Simulation summary

| Crystal | Space group | System | Theory | Remark | Result | measured |
|---|---|---|---|---|---|---|
| C16H12MnN2O4 | P-1 | (112) surface, outermost layer H (out of CH), subsurface O (out of OH2), N, a half layer of C, H, 2 H (out of OH2), C (out of CH) and C | r²SCAN+rVV10 | - | scalar surface stress ½ Tr f (positive if tensile) 0.2 N/m | - |
| PbIn2I2Cl2 | C2/m | - | r²SCAN+rVV10 | - | electron effective mass m* (in-plane) 0.55 m0; m*_DOS (electrons) 1.1 m0; conduction band effective density of states Nc at 300 K 2.7e+19 cm⁻³; splitting between the lowest and second-lowest conduction bands 1.20 eV; hole effective mass mp* 0.56 m0; effective mass of holes within the layers 0.47 m0 | - |
| HfGa3 on GaN(10-10) | - | - | r²SCAN with HSE06 band edges | this method failed its lab check | n-type Schottky barrier height 0.56 eV; p-type Schottky barrier height 2.59 eV | - |
| rutile SnO2 | - | C at the Sn position (C_Sn) | r²SCAN with HSE06 band edges | further charges may be stable | ε(+/0) − Ev 1.28 eV; Ec − ε(+/0) 1.56 eV | - |
| ordered Ba2AuAs0.5P0.5 | P2/m | - | r²SCAN+rVV10 shifted to the HSE06 gap | - | computed excess of the optical onset over the energy gap 0.08 eV; E_onset (direct absorption, α = 10/μm) 1.74 eV; coefficient of direct absorption for 589 nm light 27 per μm; ideal solar cell efficiency η (thickness L = 0.5 μm, direct absorption) 30.1 % | - |
| PdRhTiSe4 | Cm | - | r2SCAN meta-GGA | - | Im ε_inter at ħω = 3 eV 10; Im ε_inter at ħω = 5 eV 6.1 | - |
| ErSb(100)/NbAs(001) stack | - | - | r²SCAN+rVV10 | - | minimum atom–atom distance between film and substrate 2.78 Å | - |
| ordered Ga0.25Al0.75P0.5As0.5 | Amm2 | at 4 GPa | DFT (PBEsol) | - | lowest zone-center optical phonon frequency (negative if imaginary) 65.94 cm^-1; lattice thermal conductivity at 300 K, averaged over x, y and z 34.17 W/m·K; mean phonon thermal conductivity κph at 300 K, excluding phonon-isotope scattering 34.68 W/m·K | - |
| CdMgAsO4F | C2/c | - | HSE06 hybrid DFT | - | computed direct band gap 4.442 eV | - |
| Ta5NbC6 | P-3m1 | neutral C vacancy (V_C) (site 2 of 3), 48-atom cell, from the pure elements | DFT (PBEsol) | doubtful | formation energy E_f 0.7 eV | - |
| HgTe | P3221 | - | GW (G0W0 from r²SCAN) | - | computed direct gap Eg^dir 1.21 eV; QP renormalization factor Z_VBM 0.76; quasiparticle weight at the conduction band minimum 0.78; computed Eg^SOC 0.94 eV; computed SOC-corrected minimum direct gap 1.01 eV | HgTe (F-43m): band gap 0 eV (a semimetal, at an unstated temperature); HgTe (zincblende, F-43m): band gap 0.0 eV (298 K, zero-gap, direct) |
| La3NpO7 | P-1 | - | r²SCAN shifted to the HSE06 gap | - | long-wavelength refractive index 1.99; high-frequency dielectric constant 3.94; refractive index n (λ = 589 nm) 2.02; optical birefringence (λ → ∞) 0.064; birefringence at a wavelength of 589 nm 0.061; Abbe coefficient 36 | - |